DFT results

rVV10 gives Se1 Sn1 Te1 [P3m1] an electronic density of states near the Fermi level (within about 0.2 eV) of 0.598 states/eV per atom and an average Fermi velocity of 6.909 10⁵ m/s.
r2SCAN with spin–orbit coupling gives p-type carriers in Cu1 P3 Sr2 Zn2 [P6_3/mmc] (remark: The undoped crystal's own electrons and holes change the coefficient by 10 μV/K or more up to 10¹⁹ per cm³ at 600 K and up to 10²⁰ at 900 K, and the second set's often at heavier doping and lower temperature too. Those values hang on the gap, and on giving electrons and holes the same relaxation time. r2SCAN usually makes a gap too narrow. HSE06 gives these bands a gap of 0.81 eV) a 300 K Seebeck coefficient when doped to 1e+18 carriers per cubic centimeter of 464 μV/K, a 300 K Seebeck coefficient when doped to 1e+19 carriers per cubic centimeter of 274 μV/K, a 300 K Seebeck coefficient when doped to 1e+20 carriers per cubic centimeter of 111 μV/K and a 300 K Seebeck coefficient when doped to 1e+21 carriers per cubic centimeter of 13 μV/K.
DFT (r2SCAN) predicts that Cu2 Ir1 Zn2 [C2/c] has a formation energy per atom of -0.12 eV per atom.
the study of a defect (r2SCAN+rVV10, along one configuration coordinate) gives Li on Mg's site in Mg3OsI8 [P63mc] a room-temperature spectral width of the acceptor emission of 0.18 eV.
PET-OMat-S+D3(BJ) (machine-learned potential) predicts that Ca1 H6 Lu1 Na1 [P-6] has a G_VRH of 40.58 GPa, a Hill-averaged Young's modulus of 95.61 GPa, an elastic stiffness constant C11 of 91.12 GPa, an elastic stiffness constant C12 of 21.65 GPa, an elastic stiffness constant C13 of 23.34 GPa and an elastic stiffness constant C33 of 133.1 GPa.
DFT (r2SCAN) gives a neutral vacant O site in Bi1 O4 Y1 [C2/c] (Wyckoff site 8f, x = 0.18, y = 0.28, z = 0.67, O-rich chemical potential) an unrelaxed defect formation energy of 2.47 eV and a ΔM_tot of 0.0 Bohr magnetons.
hybrid DFT (HSE06) predicts that a B-on-Al substitution adjacent to a B-on-Al substitution in wurtzite AlN has an association energy (B(Al)× + B(Al)• -> (B(Al)–B(Al))•, isolated defects minus complex) of 0.68 eV and an association energy (B(Al)× + B(Al)× -> (B(Al)–B(Al))×, isolated defects minus complex) of -0.11 eV.
DFT (r2SCAN) gives Ge1 Ni5 [C2/m] a ρλ figure of merit along the worst transport axis of 10.4 ×10⁻¹⁶ Ω m² and a spin polarization P of the electric current of 54 %.
r2SCAN+U predicts that NaAlVCl6 [P-31c] has a number of 3p electrons per aluminum atom in filled states of 1.5, a number of 3d electrons per vanadium atom in filled states of 3.6, an occupied V 3d band center relative to the valence band maximum of -0.81 eV, a number of 3p electrons per chlorine atom in filled states of 5.5 and an occupied Cl 3p band center relative to the valence band maximum of -3.69 eV.
DFT (r2SCAN) gives B2 La3 N4 [Immm] an average volume per atom of 14.2 A^3/atom.
HISS gives Li1 S1 Se1 Y1 [R3m] an elastic stiffness constant C13 of 21.58 GPa, an elastic stiffness constant C33 of 74.18 GPa, an elastic stiffness constant C44 of 17.24 GPa, a Poisson's ratio (Hill) of 0.272, a longitudinal sound velocity v_l (polycrystalline) of 4.574 km s⁻¹ and an isotropic aggregate V_S of 2.560 km s⁻¹.
r2SCAN+rVV10 predicts that cubic Mo3Ga(111)/cubic PoO2(111) has a minimum distance across the interface d_min of 1.95 Å.
r2SCAN with HSE06 band edges gives a Se-on-P substitution in As2 La1 P3 [P2_1/m] (2e site at (0.28, 0.25, 0.93), most favorable growth conditions for the defect) (remark: further charges may be stable) a formation energy at the VBM for charge state +1 of 1.85 eV and a formation energy at the VBM for charge state -1 of 1.92 eV.
r2SCAN+rVV10 predicts that Br1 Cl1 K6 O2 [Cmmm] has a m_h* along a of 1.2 m0, a c-axis hole effective mass of 2.5 m0 and a m*_h,b of 4.1 m0.
DFT (PBEsol) predicts that a neutral Rh-on-Pd antisite (next to 6 Pd and 6 Rh) in Rh2Pd7 [P-31m] (27-atom cell) has an electronic density of states near the Fermi level (within about 0.4 eV) of 1.708 states/eV per atom.
DFT (PBEsol) predicts that Nb1 Pd5 Zn1 [P4/mmm] has a lowest zone-centre optic mode frequency (negative when imaginary) of 112.2 cm⁻¹, a phonon resistivity ρ_ph perpendicular to c at T = 300 K of 6.136 μΩ·cm, a 300 K lattice-scattering resistivity along c of 12.60 μΩ·cm, a λ_e-ph of 0.087 and a 300 K electron mean free path of 34.21 nm.
DFT (r2SCAN) gives Cu1 Ga4 Ir1 Sc2 [Amm2] a ρλ figure of merit along the worst transport axis of 29.2 ×10⁻¹⁶ Ω m².
DFT (r2SCAN) predicts that C2 S2 Ti3 Zr1 [P3m1] has an electric field gradient V_zz at Zr of 0.38 ×10²¹ V/m², a Zr-site field-gradient asymmetry parameter of 0.00, a Zr quadrupolar coupling magnitude of 1.64 MHz and a highest Zr NQR frequency of 0.491 MHz.
DFT (r2SCAN) gives Al3 Cr1 Ge2 Hf3 [P-62m] a mean Bader charge on hafnium atoms of 1.31 e, a mean Bader charge on chromium atoms of -1.94 e, a mean Bader charge on aluminum atoms of 0.90 e and a mean Bader charge on germanium atoms of -2.34 e.
DFT (LDA) predicts that Se1 Sn1 [I4/mmm] (pressure: 2 GPa) has an average volume per atom of 26.2 A^3/atom. Measurements on Se1 Sn1 (Fm-3m) at ambient pressure find a volume of 27.27 Å³/atom (diffraction).
DFT (r2SCAN) predicts that C3 Mo2 V2 [C2/m] has an optical reflectivity R at 450 nm of 52 %, an optical reflectivity R at 550 nm of 51 %, an optical reflectivity R at 633 nm of 54 % and an optical reflectivity R at 650 nm of 55 %.
DFT (r2SCAN) predicts that Nb2 Ru1 [P-3m1] has a real dielectric function ε_1(633 nm) of -6.3 and an ε_2 at 633 nm of 45.
DFT (r2SCAN) gives YbCo3P2 [Pmmn] a density of states at the Fermi energy including spin-orbit interaction of 1.04 per eV per atom.
r2SCAN+rVV10 predicts that a Mo(110) coating on Sr2TiO4(001) (remark: this method failed a lab check: a work of adhesion's change between two substrates) has a work of interfacial separation per unit area of 1.25 J/m², a work of adhesion (capped at twice the metal surface energy) of 1.25 J/m² and a contact angle of 129 degrees.